As measured, HoGa3(BO3)4 (R32, hexagonal axes, 60 atoms per cell, single crystal, single-crystal X-ray diffraction) is found to have a cell volume of 573.8 Å³.
As measured, C5H8O3N2 (P212121, 72 atoms per cell, 293 K, diffraction) is found to have a cell volume of 637.4 Å³.
As measured, ZnSe (zincblende (B3), F-43m, 8 atoms per cell) is found to have a cell volume of 180.8 Å³.
Pd17Se15 (cP64, Pm-3m, Z = 2) was studied experimentally, and its cell volume equals 1193 Å³.
As measured, C3H4O4N4 (C2/m, Z = 4, 294 K, diffraction) is found to have a cell volume of 581.2 Å³.
C5H6NO2 (P-1, 28 atoms per cell, 294 K, diffraction) was studied experimentally, and its cell volume equals 258.5 Å³.
As measured, Mn2VO4 (cubic spinel, Fd-3m, Z = 8, 298 K) is found to have a cell volume of 631.4 Å³.
As measured, Al(BMo)2 (Cmmm, Z = 2) is found to have a cell volume of 109.9 Å³.
As measured, Sn (α, diamond, Fd-3m, 8 atoms per cell, 298 K) is found to have a cell volume of 273.5 Å³.
MgFe2O4 (spinel, Fd-3m, Z = 8, low-temperature form) was studied experimentally, and its cell volume equals 587.4 Å³.
As measured, PtMnGa (C1_b half-Heusler, F-43m, 12 atoms per cell, 298 K) is found to have a cell volume of 232.6 Å³.
As measured, Pr3Cu4Sn4 (Immm, Z = 2, powder diffraction) is found to have a cell volume of 478.4 Å³.